Simulation summary

In the lab, CsPbCl3 (Pm-3m) shows a volume of 35.22 Å³/atom (diffraction).
Q: What does vdW-DF2 give for cubic cesium lead chloride (Pm-3m)?
A: The volume is 38.9 Å³/atom.

Task: estimate the r2SCAN+rVV10 result for Rb2InAlSe4 (Fddd).
Answer: volume 32.8 Å³/atom

Task: estimate the SOGGA result for Rh4IrPtCu6 (Cm).
Answer: volume 12.6 Å³/atom

Q: What does hybrid DFT (HSE06) give for Co6Zn2CdSi3 (Cmmm)?
A: The volume is 11.4 Å³/atom.

Q: What does DFT (r2SCAN) give for RhPdGe2 (Pmn2_1)?
A: The volume is 15.6 Å³/atom.

Task: estimate the DFT (r2SCAN) result for cadmium orthosilicate (Cd2SiO4) (C2/m).
Answer: volume 10.8 Å³/atom

Q: What does EAM (force field) give for Co2Ni2Cu3 (Imm2) (under uniaxial strain of -0.5% in the [001] direction)?
A: The volume is 11.3 Å³/atom.

Q: What does PET-MAD-S 1.6 (machine-learned potential) give for MgZn3Hg2S5Se (Cm)?
A: The volume is 22.6 Å³/atom.

Q: What does DFT (PBEsol) give for LiMgN3O6 (R3m)?
A: The volume is 11.3 Å³/atom.

Q: What does DFT (PBEsol) give for YAgSTe (C2/m)?
A: The volume is 24.7 Å³/atom.

Q: What does r2SCAN+rVV10 give for C17H11IN6 (Cc)?
A: The volume is 12.2 Å³/atom.

Task: estimate the hybrid DFT (HSE06) result for Hg2Zn3S3Te2 (Cm).
Answer: volume 25.4 Å³/atom

As measured, Pb5S2I6 (C2/m) has a volume of 35.26 Å³/atom (diffraction).
Q: What does OFR2 give for Pb5S2I6 (C2/m)?
A: The volume is 35.4 Å³/atom.

Task: estimate the DFT (r2SCAN) result for SrY5In6 (Immm).
Answer: volume 27.4 Å³/atom

Task: estimate the PET-OMAD-S (machine-learned potential) result for Cd3Lu4Ga (P4/mmm).
Answer: volume 22.8 Å³/atom

Task: estimate the PET-OMAD-S (machine-learned potential) result for TiMo (Fd-3m).
Answer: volume 15.4 Å³/atom

Q: What does rev-vdW-DF2 give for 1T-hafnium ditelluride (P-3m1) (under uniaxial strain of +1.6% in the [11-20] direction)?
A: The volume is 30.1 Å³/atom.

Task: estimate the DFT (r2SCAN) result for TbTc2 (P63/mmc).
Answer: volume 18.3 Å³/atom

Q: What does DFT (r2SCAN) give for LaIrAuGa2 (P4/nmm)?
A: The volume is 19.9 Å³/atom.

Task: estimate the DFT (r2SCAN) result for Sc8CoGa3 (P6_3mc).
Answer: volume 20.0 Å³/atom

Experiment gives BiBO3 (P21/c) a volume of 13.07 Å³/atom (diffraction).
Q: What does DFT (r2SCAN) give for bismuth orthoborate (BiBO3) (P2_1/c)?
A: The volume is 13.1 Å³/atom.

Task: estimate the DFT (PBEsol) result for CoNi (Pnma).
Answer: volume 10.4 Å³/atom

Task: estimate the r2SCAN+U result for Ca2LaMn4AmO12 (Pm).
Answer: volume 11.2 Å³/atom

Q: What does PET-OMAD-S (machine-learned potential) give for WV2TaC4 (Pmm2)?
A: The volume is 9.8 Å³/atom.